Computed values

DFT-PBEsol predicts that PdGe4 in P3_121, trigonal has a polycrystalline shear modulus in the Voigt-Reuss-Hill approximation of 35.89 GPa, an aggregate Young's modulus Y (VRH) of 95.42 GPa, a C11 of 139.9 GPa, a C12 of 75.93 GPa, a C13 of 66.83 GPa and a C33 of 140.2 GPa.
DFT-r2SCAN gives Sc4Pt2ZnGa in R-3m, rhombohedral an interband ε_2 at 0.5 eV of 81, an interband ε_2 at 0.75 eV of 49, an interband ε_2 at 1 eV of 18, an interband ε_2 at 1.25 eV of 11, an interband ε_2 at 1.5 eV of 9.2 and an interband ε_2 at 2 eV of 6.1.
r2SCAN+rVV10 gives BaSe3 in P-421m (at 300 K) a third-order force as a percentage of the second-order force for classical thermal displacements of 22, a percentage share of four-phonon interactions in the scattering of heat-conducting phonons of 7 and a 100 × κ_C/(κ_P + κ_C) of 7.
DFT-r2SCAN gives SrTiTeO6 in P-31c, trigonal (for T = 300 K) a lattice thermal conductivity of 5.8 W/m-K, a lattice thermal conductivity without isotope scattering of 5.9 W/m-K, a polycrystalline lattice thermal conductivity (100 nm grain size) of 4.2 W/m-K, a phonon thermal diffusivity D_ph of 2.6 mm²/s, a ρc_v of 2.20 MJ/(m³ K) and a specific-heat-weighted anharmonic phonon linewidth in percent of frequency of 1.8.
r2SCAN+rVV10 gives C15H13NO5S in P-1, triclinic a V_zz at the N nucleus of -2.52 ×10²¹ V/m², a quadrupole asymmetry parameter for nitrogen of 0.07, a size of the N NMR quadrupolar coupling C_Q of 1.24 MHz, a highest ν_NQR(N) of 0.955 MHz, a V_zz at the S nucleus of -18.2 ×10²¹ V/m² and a quadrupole asymmetry parameter for sulfur of 0.20.
r2SCAN+rVV10 with HSE06 band edges gives tetragonal LuVO4(100) on a cubic BeS(111)B substrate a valence band step from BeS to LuVO4 of -3.45 eV and a conduction band step from BeS to LuVO4 of -3.11 eV.
r2SCAN+rVV10 predicts that rhombohedral CuRhO2(10-11) with a rhombohedral MoS2(0001) overlayer has a work of separation of 0.64 J m-2, a d_min (film–substrate) of 2.40 Å and an interface dipole of -0.62 eV.
DFT-r2SCAN gives ordered Ta0.5Nb0.5Mn in Fm-3m, cubic a bare conduction-electron plasma energy E_p of 4.87 eV, an energy of the lowest plasmon mode of 11.03 eV, an α_s (opaque sample) of 42 %, a T_vis of a 10 nm film of 9 % and a ⟨ε_2^inter⟩ (800–2500 nm) of 13.
r2SCAN+rVV10 gives K2PuCl5 in Pnma a shortest Pu–Cl bond length of 2.74 Å and a shortest K–Cl bond length of 3.12 Å.
DFT-HSE06 gives NaPtF6 in R-3, rhombohedral a theoretical band gap E_g of 1.41 eV.
PBE0 gives C15 ScIr2 in Fd-3m, cubic a volume per atom of 16.5 Å^3/atom. Measurements on it find a volume of 16.53 Å³/atom (diffraction).
DFT-r2SCAN predicts that ZrPd2P2 in P-3m1, trigonal has a Zr 4d contribution to N(E_F) in states per eV per Zr atom of 0.60, a Pd 4d contribution to N(E_F) in states per eV per Pd atom of 0.59 and a P 3p contribution to N(E_F) in states per eV per P atom of 0.59.
DFT-r2SCAN gives tin-119 Mössbauer spectra of Y2Ag2Sn3 in Cmcm, orthorhombic a ⟨δ⟩ relative to CaSnO3 or SnO2 of 1.85 mm/s.
r2SCAN+D4 gives Al3BN4 in P-43m, cubic (pressurized to 4.5 GPa) a lowest zone-centre optic mode frequency (negative when imaginary) of 352.3 cm⁻¹, an average high-frequency dielectric constant of 4.451, a mean long-wavelength refractive index of 2.110 and an optical anisotropy Δn (n_e − n_o) of 0.000.
DFT-PBEsol gives Co11Pd3 in P3m1, trigonal a DOS within ~0.4 eV of E_F of 0.942 states/eV per atom, a spin polarisation in the vicinity of the Fermi level of -54.79 % and a largest local spin magnetic moment μ_spin of 1.783 Bohr magnetons.
DFT-PBEsol predicts that Ir7Ga in Fm-3m, cubic (remark: doubtful) has a DOS within ~0.2 eV of E_F of 0.801 states/eV per atom.